{"formula": "tetragonal LaMn2Si2B (001)", "sg": "No. 123", "case": "top layer half a layer of La, then Si", "xc": "DFT-r2SCAN", "outer atoms move out from slab middle (La) [Å]": -0.20}
{"formula": "tetragonal calcium copper nickel phosphide (CaCuNiP2)", "sg": "No. 119", "xc": "BLYP", "volume [Å³ per atom]": 15.9}
{"formula": "tetragonal intermetallic Ca4ScMg5", "sg": "No. 123", "xc": "DFT-r2SCAN", "bulk modulus [GPa]": 30}
{"formula": "Mg2VN3", "sg": "Cmc21", "case": "Ni on Mg's site, in the growth that favours it most", "xc": "r²SCAN with HSE06 band edges", "remark": "further charges may be stable", "formation energy with Fermi level in mid gap [eV]": 2.01}
{"formula": "hexagonal intermetallic Zr3Pd2PtGa3", "sg": "No. 174", "xc": "DFT-r2SCAN", "reflectance (450 nm) [%]": 49, "reflectance (550 nm) [%]": 56, "reflectance (633 nm) [%]": 55, "reflectance (650 nm) [%]": 56}
{"formula": "orthorhombic Bi2OSe2", "sg": "No. 36", "case": "holes", "xc": "r²SCAN+SOC", "remark": "The undoped crystal's own electrons and holes change the coefficient by 10 μV/K or more up to 10¹⁸ per cm³ at 600 K and up to 10¹⁹ at 900 K, and the second set's often at heavier doping and lower temperature too. Those values, of which some even have their sign reversed, hang on the gap, and on giving electrons and holes the same relaxation time. r2SCAN usually makes a gap too narrow. HSE06 gives these bands a gap of 0.79 eV", "Seebeck coefficient at 600 K (doping 1e+18 per cm³) [μV/K]": 568, "Seebeck coefficient at 600 K (doping 1e+19 per cm³) [μV/K]": 394, "Seebeck coefficient at 600 K (doping 1e+20 per cm³) [μV/K]": 211, "Seebeck coefficient at 600 K (doping 1e+21 per cm³) [μV/K]": 92}
{"formula": "AgAlSnS4", "sg": "I-4", "xc": "r²SCANh", "theoretical band gap [eV]": 2.75}
{"formula": "monoclinic cesium lithium cobalt iodide (CsLiCoI4)", "sg": "No. 11", "xc": "r²SCAN+U+rVV10", "nearest neighbours (Co–I) [Å]": 2.58, "nearest neighbours (Li–I) [Å]": 2.74, "nearest neighbours (Cs–I) [Å]": 3.76}
{"formula": "rhombohedral intermetallic NiAu2In4", "sg": "No. 166", "xc": "DFT-PBEsol", "lowest optical phonon at the zone centre (negative if imaginary) [cm⁻¹]": 55.91}
{"formula": "monoclinic silver vanadium oxide (Ag3VO4)", "sg": "No. 15", "case": "at the r2SCAN geometry", "xc": "TASK", "theoretical band gap [eV]": 1.75}
{"formula": "orthorhombic CaZrO3 (001)", "sg": "No. 62", "case": "top layer 2 O, then O, from the bulk band edges", "xc": "DFT-r2SCAN", "surface electron affinity [eV]": 1.76}
{"formula": "Ce6C2NCl3", "sg": "C2/m", "xc": "DFT-r2SCAN", "net magnetic moment [μB per atom]": 0.00}
{"formula": "tetragonal magnesium rhodium aluminum silicide (Mg2Rh4AlSi)", "sg": "No. 123", "xc": "MACE-MPA-0 (machine-learned potential)", "lowest optical phonon at the zone centre (negative if imaginary) [cm⁻¹]": 122.7}
{"formula": "CeCmZr2O7", "sg": "Imma", "xc": "r²SCAN+U", "electrons per atom (filled shells, Ce 5d)": 1.1, "band centre from the valence band top (filled shells, Ce 5d) [eV]": -5.02, "electrons per atom (filled shells, Ce 4f)": 1.2, "band centre from the valence band top (filled shells, Ce 4f) [eV]": -0.38, "electrons per atom (filled shells, Cm 6d)": 1.1, "band centre from the valence band top (filled shells, Cm 6d) [eV]": -5.03}
{"formula": "rhombohedral BiSbTeSe2", "sg": "No. 160", "xc": "r²SCAN+rVV10", "remark": "without LO-TO splitting", "highest zone-center phonon frequency [cm⁻¹]": 186, "experiment": "highest zone-centre phonon 186.6 cm⁻¹ (5 K, polarised Raman scattering)"}
{"formula": "L12 TiPd3", "sg": "Pm-3m", "case": "-3% biaxial strain in the (111) plane", "xc": "HSEsol", "theoretical band gap [eV]": 0.00}
{"formula": "BaSrTeS", "sg": "R3m", "xc": "DFT-r2SCAN", "remark": "signs depend on the cell's orientation", "second-harmonic coefficient (d33) [pm/V]": 2.52, "second-harmonic coefficient (d22) [pm/V]": 1.93, "second-harmonic coefficient (d31) [pm/V]": -1.31}
{"formula": "Rb3Cu2InF9", "sg": "C2/m", "xc": "r²SCAN+U", "spin polarisation of current [%]": -100}
{"formula": "monoclinic Sc6As2Te3S", "sg": "No. 12", "xc": "DFT-r2SCAN", "plasma frequency [eV]": 2.57, "rms Fermi velocity [×10⁵ m/s]": 3.59, "resistivity times mean free path [×10⁻¹⁶ Ω m²]": 28.2, "lowest plasma frequency [eV]": 1.73, "highest plasma frequency [eV]": 3.17, "resistivity times mean free path along best axis [×10⁻¹⁶ Ω m²]": 19.5}
{"formula": "hexagonal lanthanum ruthenium silicide (LaRu3Si2)", "sg": "No. 191", "case": "(11-21) surface plane, top layer half a layer of Ru, then LaRu2Si2", "xc": "DFT-r2SCAN", "outer atoms move out from slab middle (Ru) [Å]": -0.99}
{"formula": "15R-ZnS", "sg": "R3m", "case": "at 600 K", "xc": "DFT-r2SCAN", "lattice thermal conductivity [W/(m K)]": 13, "isotopically pure lattice thermal conductivity [W/(m K)]": 14, "lattice thermal conductivity in 100 nm grains [W/(m K)]": 6.2, "lattice thermal diffusivity [mm²/s]": 6.4, "isochoric heat capacity [MJ/(m³ K)]": 2.06, "heat capacity weighted anharmonic linewidth percent of frequency": 4.1}
{"formula": "monoclinic SrAsH", "sg": "No. 11", "xc": "DFT (LDA)", "hole mass (harmonic mean over directions) [m_e]": 0.230}
{"formula": "orthorhombic samarium iron cobalt boride (SmFe2Co2B)", "sg": "No. 35", "xc": "DFT-r2SCAN", "density [g/cm³]": 8.25, "energy above competing phases [meV/atom]": 114, "states at Fermi level [per eV per atom]": 0.39}
{"formula": "rock-salt YSb", "sg": "Fm-3m", "xc": "r²SCAN+rVV10", "mean linear thermal expansion at 300 K [ppm/K]": 9.7, "mean linear thermal expansion from 300 to 1000 K [ppm/K]": 9.9, "fully quasi harmonic thermal expansion at 300 K [ppm/K]": 10.1, "mean Gruneisen parameter at 300 K": 1.39, "thermal pressure at 300 K [MPa/K]": 1.9, "zero point swelling [% of volume]": 0.31}